Computed values

1. Tl3Bi3PaSe8 in R-3m: r2SCAN+rVV10 magnitude of the Pa spin magnetic moment with spin-orbit coupling 0.71 μB
2. glassy Si0.4286N0.5714, C on the Si site (C_Si), average over sites: HSE06 (remark: this method missed its lab check in oxides; a learned potential made the glass; only 2 of 6 sites gave a value) E_t − E_V, vertical transition 0 → -1 3.83 eV, vertical trap depth below the conduction band edge for q = 0 → -1 0.36 eV, E_t − E_V, vertical transition -1 → -2 4.02 eV, vertical trap depth below the conduction band edge for q = -1 → -2 0.31 eV
3. P2/c YTaO4(001) on a Fm-3m CdF2(110) substrate: r2SCAN+rVV10 work of separation 1.41 J/m2, minimum atom–atom distance between film and substrate 2.11 Å, interface dipole barrier 1.63 eV
4. monoclinic MgIn4Ga in C2/m, No. 12: r2SCAN elastic constant C44 7.6 GPa, elastic constant C55 11.1 GPa, elastic constant C66 8.3 GPa, elastic constant C15 -0.3 GPa, elastic constant C25 0.2 GPa, elastic constant C35 -0.1 GPa
5. monoclinic BiSe2 (bismuth diselenide) in C2/m, No. 12: r2SCAN+rVV10 rms vibrational amplitude of bismuth along a single axis at T = 298 K 0.127 Å, rms vibrational amplitude of selenium along a single axis at T = 298 K 0.117 Å
6. tetragonal CaPtCuGa2 in P4/nmm, No. 129: r2SCAN unsigned quadrupole coupling constant (QCC) of Cu 21.0 MHz, frequency of the uppermost Cu NQR line 10.5 MHz
7. tetragonal BaCu2O4 in I41/a, No. 88, temp. 600 K: r2SCAN κ_lat 3.8 W/m-K, isotopically pure lattice thermal conductivity 3.8 W/m-K, lattice thermal conductivity at a grain size of 100 nm 3.0 W/m-K, lattice thermal diffusivity 1.3 mm²/s, volumetric specific heat at constant volume 2.91 MJ/(m³ K), heat-capacity-weighted phonon–phonon linewidth in per cent of frequency 3.6
8. monoclinic TaTeS in P21/m, No. 11: r2SCAN+rVV10 EFG tensor eigenvalue V_zz for S 1.39 ×10²¹ V/m², EFG asymmetry parameter η at the S site 0.12, unsigned quadrupole coupling constant (QCC) of S 2.33 MHz, frequency of the uppermost S NQR line 1.17 MHz
9. F-43m CuI(110)/F-43m CdSe(110) stack: r2SCAN+rVV10 with dielectric-dependent hybrid r2SCAN band edges (remark: not checked against measurements) valence band step from CdSe to CuI 0.80 eV, conduction band step from CdSe to CuI 1.98 eV
10. cubic Ba2YFeO6 in Fm-3m, No. 225: r2SCAN+U K/G 1.68, P-wave velocity V_P 6.40 km s⁻¹, S-wave velocity V_S 3.69 km s⁻¹, average sound velocity 4.09 km s⁻¹, Debye temperature 508 K, κ_L,min 1.3 W/m-K
11. tetragonal NdPt3B in P4mm, No. 99: r2SCAN real part of the dielectric function at 633 nm 2.4, absorptive part ε_2 of the complex permittivity for 633 nm light 36
12. K3LuV2O8 in P-3m1: r2SCAN+SOC cell volume per atom 16 Å³/atom [observed: volume 16.07 Å³/atom (293 K, diffraction)]